First-principles data

We ran r2SCAN+U+rVV10 on K$_2$Mn$_2$Br$_7$ (space group P$\bar{1}$) and found that its E$_{hull}$ is 92 meV/atom and its calculated density is 3.46 g cm⁻³.
When Y2Sc2Sn2N (space group I4/mmm) is calculated with DFT (r2SCAN), the tin electric field gradient (V$_{zz}$) is -0.34 ×10²¹ V/m², the asymmetry parameter of the electric field gradient at Sn is 0.00, the nitrogen electric field gradient (V$_{zz}$) is 2.13 ×10²¹ V/m², the asymmetry parameter of the electric field gradient at N is 0.00, the absolute value of eQV_zz/h at the nitrogen nucleus is 1.05 MHz and the highest NQR transition frequency for N is 0.789 MHz.
When Pd5Pt (space group P4/mmm) (on the lattice of Pd5Ni) is calculated with OFR2, the density of electronic states g(E) within roughly 0.2 eV on either side of the Fermi level is 1.954 states/eV per atom.
We ran r2SCAN+rVV10 on WP$_2$ (010) on top of TiAl (101), fit 2 and found that its work of interfacial separation is 2.84 J/m², its shortest distance across the interface is 2.32 Å and its V$_{CPD}$ is 0.635 eV.
When C15 LuFe$_2$ is calculated with DFT (r2SCAN), the 400–700 nm absorption cross section per volume of a sphere in water in the small-particle limit is 16 μm²/μm³ and the 700–1350 nm absorption cross section per volume of a sphere in water in the small-particle limit is 4.9 μm²/μm³.
When Cu₂HgSnTe₃S (space group #8) is calculated with DFT (r2SCAN), the total magnetic moment per atom is 0.00 μB per atom.
We ran DFT (r2SCAN) on Mg$_2$Ge$_2$As$_3$P (space group C2) (at 600 K) and found that its phonon thermal conductivity is 6.5 W m-1 K-1, its isotopically pure κ$_{ph}$ is 6.5 W m-1 K-1, its lattice thermal conductivity κ$_L$ for 100 nm grains is 3.6 W m-1 K-1, its lattice thermal diffusivity is 3.8 mm²/s, its ρc_v is 1.69 MJ/(m³ K) and its mode-heat-capacity-weighted average anharmonic linewidth as a percentage of frequency is 1.9.
When calcium selenate (CaSeO$_4$) (space group Cmcm) is calculated with DFT (r2SCAN), the bulk modulus B$_0$ is 41 GPa.
Measurements on TlScS2 (P63/mmc) find a band gap of 1.51 eV (optical). When TlScS2 (space group P63/mmc) is calculated with TM, the calculated electronic band gap is 0.91 eV.
We ran r2SCAN+rVV10 on non-crystalline arsenic-tellurium-selenium (16 at.% As, 6 at.% Te and 78 at.% Se) (remark: a learned potential made the glass) and found that its site-averaged As Born charge is 1.82 e, its site-averaged Se Born charge is -0.46 e and its site-averaged Te Born charge is 1.35 e.
When Cu3FeSe2S2 (space group Cmm2) (1 + 1 superlattice) is calculated with AM05, the density of electronic states g(E) within roughly 0.4 eV on either side of the Fermi level is 0.464 states/eV per atom, the spin polarization near the Fermi level is 58.03 % and the largest atomic spin magnetic moment is 2.477 Bohr magnetons.
When Y$_2$ScN$_3$ (space group P$\bar{3}$m1) is calculated with DFT (r2SCAN), the pressure coefficient of the band gap dE_g/dP is -10.0 meV/GPa, the calculated band gap volume deformation potential is 1.80 eV, the calculated dE_g^dir/d ln V is 2.34 eV and the B is 181 GPa.